Calculated properties

1. vanadium monoxide (VO) (P63/mmc): harmonic phonons (r²SCAN, with PBE+U's Born charges) most imaginary phonon (negative, or 0 if there is none) by r2SCAN 0 cm⁻¹, top of the phonon spectrum by r2SCAN 624 cm⁻¹, mean phonon frequency by r2SCAN 355 cm⁻¹, ratio of the lowest phonon gap's upper edge to its lower (1 if there is no gap) by r2SCAN 1.18, zero-point energy by r2SCAN 66.0 meV per atom, vibrational entropy at 298 K by r2SCAN 33.4 J/(mol K); vs lab value: VO (B1, Fm-3m): standard entropy 38.9 J/(mol K) (298 K)
2. B2 TaW: PBEsol, quasi-harmonic to first order, at constant pressure heat capacity at constant pressure at 300 K by PBEsol 49.0 J/(mol K)
3. Ni4BeB4 (C2/c): a learned potential, quasi-harmonic to first order, at constant pressure, on a structure that the potential relaxed and DFT didn't heat capacity at constant pressure at 300 K by a learned potential 169.2 J/(mol K)
4. CsBaSF (P4/nmm): r²SCAN, harmonic ratio of the lowest phonon gap's upper edge to its lower (1 if there is no gap) by r2SCAN 1, zero-point energy by r2SCAN 20.9 meV per atom, vibrational entropy at 298 K by r2SCAN 178.8 J/(mol K)
5. ZrNi2Si2 (I4/mmm): PBEsol lowest optical phonon at the zone centre (negative if imaginary) 171.6 cm⁻¹, mean linear thermal expansion coefficient at 300 K 8.511 10⁻⁶/K, mean Grüneisen parameter at 300 K 1.728, heat capacity at constant pressure at 300 K 111.60 J/(mol K), entropy at 298.15 K 124.25 J/(mol K)
6. calcium fluoride (CaF2) (Fm-3m), at a pressure of 16 GPa: PBEsol lowest optical phonon at the zone centre (negative if imaginary) 346.0 cm⁻¹, mean linear thermal expansion coefficient at 300 K 8.965 10⁻⁶/K, mean Grüneisen parameter at 300 K 1.420, heat capacity at constant pressure at 300 K 62.07 J/(mol K), entropy at 298.15 K 55.89 J/(mol K); vs lab value: CaF2 (Fm-3m) at ambient pressure: linear thermal expansion coefficient 20 10⁻⁶/K (293 K), Grüneisen parameter 1.7 (derived from expansion, compressibility and heat capacity); CaF2 (fluorite, Fm-3m) at ambient pressure: heat capacity 66.6 J/(mol K) (273 K), standard entropy 68.95 J/(mol K) (298 K)
7. MoSi3C4 (P3m1): PBEsol lowest optical phonon at the zone centre (negative if imaginary) 113.1 cm⁻¹, mean linear thermal expansion coefficient at 300 K 2.020 10⁻⁶/K, mean Grüneisen parameter at 300 K 0.578, heat capacity at constant pressure at 300 K 123.92 J/(mol K), entropy at 298.15 K 103.84 J/(mol K)
8. Li3TmZn5 (P-3m1): r²SCAN, quasi-harmonic to first order, at constant pressure, with the electrons' part, if any heat capacity at constant pressure at 300 K by r2SCAN 216.0 J/(mol K)
9. CsPH2 (P21/m): a learned potential, harmonic, at constant volume, on a structure that the potential relaxed and DFT didn't harmonic heat capacity at 298 K by a learned potential 72.0 J/(mol K)
10. alpha-titanium (Ti): PET-OMAD-S (machine-learned potential) lowest optical phonon at the zone centre (negative if imaginary) 135.9 cm⁻¹, mean linear thermal expansion coefficient at 300 K 3.929 10⁻⁶/K, mean Grüneisen parameter at 300 K 0.554, heat capacity at constant pressure at 300 K 23.33 J/(mol K), entropy at 298.15 K 30.18 J/(mol K); vs lab value: linear thermal expansion coefficient 8.4 10⁻⁶/K (hcp, 298 K), Grüneisen parameter 1.09, heat capacity 25 J/(mol K) (298.15 K, evaluated compilation), standard entropy 30.7 J/(mol K) (298.15 K, evaluated compilation)
11. LiPtIn2 (Fm-3m): PET-OMAD-S (machine-learned potential) lowest optical phonon at the zone centre (negative if imaginary) 113.8 cm⁻¹, mean linear thermal expansion coefficient at 300 K 16.70 10⁻⁶/K, mean Grüneisen parameter at 300 K 2.089, heat capacity at constant pressure at 300 K 96.96 J/(mol K), entropy at 298.15 K 153.92 J/(mol K)
12. antiperovskite Ca3PbO (Pm-3m), temperature: 300: self-consistent phonons (a learned potential corrected by r²SCAN, on DFT's structure as the potential relaxed it when warm) vibrational free energy at 300 K by SCPH in a potential corrected to r2SCAN -17.6 meV per atom, vibrational entropy at 300 K by SCPH in a potential corrected to r2SCAN 162.5 J/(mol K), temperature from which it is stable by SCPH in a potential corrected to r2SCAN 0.0 K